Q: What does r²SCAN give for a random alloy of Lu0.25Tb0.75VO4 (space group I41/amd)?
A: The cell volume per atom is 13.3 Å3/atom.

Q: What does SOGGA give for RuNi₂Al₃ (space group P4/mmm)?
A: The cell volume per atom is 12.2 Å3/atom.

Task: estimate the r²SCAN result for Sr₄FeCuZn₂Ge₄ (space group P3m1).
Answer: cell volume per atom 24.2 Å3/atom

Task: estimate the r²SCAN result for Mg₂Pd₉As (space group P4/mmm).
Answer: cell volume per atom 15.1 Å3/atom

Task: estimate the GGA-PBEsol result for Au₂InBi₂ (space group P6₃/mmc).
Answer: cell volume per atom 25.6 Å3/atom

Task: estimate the r²SCAN+rVV10 result for KNaPtTe₂ (space group Cmc2₁).
Answer: cell volume per atom 29.4 Å3/atom

Task: estimate the MACE-MPA-0 (machine-learned potential) result for BaFe₂Si₂N (space group I4/mmm).
Answer: cell volume per atom 16.0 Å3/atom

Experiment gives PrScO3 (Pnma) a volume of 13.01 Å³/atom (298 K, diffraction).
Task: estimate the GGA-PBEsol result for PrScO₃ (space group Pnma).
Answer: cell volume per atom 12.9 Å3/atom

Task: estimate the r²SCAN result for Y₂RuAuC (space group P4/mmm).
Answer: cell volume per atom 19.1 Å3/atom

Experimentally, CuGaSe2 (I-42d) has a volume of 21.76 Å³/atom (293 K, diffraction).
Q: What does GGA-PBEsol give for CuAu-type CuGaSe₂?
A: The cell volume per atom is 21.5 Å3/atom.

Task: estimate the SevenNet-0+D3(BJ) (machine-learned potential) result for Sr₃In₃Ge₂TaO₁₄ (space group P321).
Answer: cell volume per atom 15.1 Å3/atom

Q: What does MACE-MPA-0 (machine-learned potential) give for NbSi2O6 (space group P-31m)?
A: The cell volume per atom is 9.6 Å3/atom.

Task: estimate the r²SCAN+U result for Bi2CoO5 (space group C2/c).
Answer: cell volume per atom 15.4 Å3/atom

As measured, unstrained BaSi2 (P-3m1) has a volume of 25.20 Å³/atom (diffraction).
Q: What does r²SCAN give for EuGe2-type BaSi₂ (-3% uniaxial strain along [1-100])?
A: The cell volume per atom is 25.2 Å3/atom.

Task: estimate the GGA-PBEsol result for BaLa5Te8 (space group I-4).
Answer: cell volume per atom 31.8 Å3/atom

As measured, CuGaS2 (I-42d) has a volume of 18.75 Å³/atom (diffraction).
Q: What does r²SCAN give for CuGaS2 (space group R3m)?
A: The cell volume per atom is 18.8 Å3/atom.

Q: What does PET-OMAD-S (machine-learned potential) give for PtPd₈ (space group I4/mmm)?
A: The cell volume per atom is 14.6 Å3/atom.

Q: What does r²SCAN give for SmIr₄B₄ (space group P4₂/n)?
A: The cell volume per atom is 12.8 Å3/atom.

Task: estimate the r²SCAN result for Sn₂GeSi₂ (space group R3̄m) (+0.8% biaxial strain in the (0001) plane).
Answer: cell volume per atom 26.5 Å3/atom

Task: estimate the Stillinger-Weber (force field) result for Cd₂HgZn₃Te₆ (space group P31m).
Answer: cell volume per atom 31.0 Å3/atom

Task: estimate the r²SCAN result for Rh₅Si₂B (space group Pbam).
Answer: cell volume per atom 12.5 Å3/atom

Experimentally, ScNi2 (Fd-3m) has a volume of 13.72 Å³/atom (diffraction).
Q: What does r²SCAN give for ScNi₂ (space group Fd3̄m)?
A: The cell volume per atom is 13.4 Å3/atom.

Task: estimate the r²SCAN+rVV10 result for ZrS₂ (space group R3̄m).
Answer: cell volume per atom 23.4 Å3/atom

Task: estimate the GGA-PBEsol result for Sc₂GaN₃ (space group C2/m).
Answer: cell volume per atom 10.6 Å3/atom

Q: What does r²SCAN+rVV10 give for Co₄LiIn₃ (space group P4/mmm)?
A: The cell volume per atom is 14.1 Å3/atom.

Task: estimate the r²SCAN+U result for Ba₄FeRh₂O₉ (space group P321).
Answer: cell volume per atom 15.1 Å3/atom

Task: estimate the r²SCAN result for LaY2N3 (space group C2/m).
Answer: cell volume per atom 16.0 Å3/atom

Experiment gives unstrained NbS (P63/mmc) a volume of 15.42 Å³/atom (diffraction).
Q: What does HSE give for NiAs-type NbS (space group P63/mmc) (+3% biaxial strain in the (10-10) plane)?
A: The cell volume per atom is 15.7 Å3/atom.

Q: What does r²SCAN give for TaW₅TcO₂₁ (space group P2₁) (no spin)?
A: The cell volume per atom is 14.1 Å3/atom.

When BiScO3 (C2) is measured, the volume is 13.73 Å³/atom (diffraction).
Task: estimate the r²SCAN result for monoclinic perovskite BiScO₃.
Answer: cell volume per atom 13.8 Å3/atom

Measurements on WC (P-6m2) find a volume of 10.38 Å³/atom (diffraction).
Task: estimate the r²SCAN result for WC (space group I4₁md).
Answer: cell volume per atom 10.4 Å3/atom

Q: What does HSE give for Ca2AsN3 (space group Cmc21)?
A: The cell volume per atom is 15.1 Å3/atom.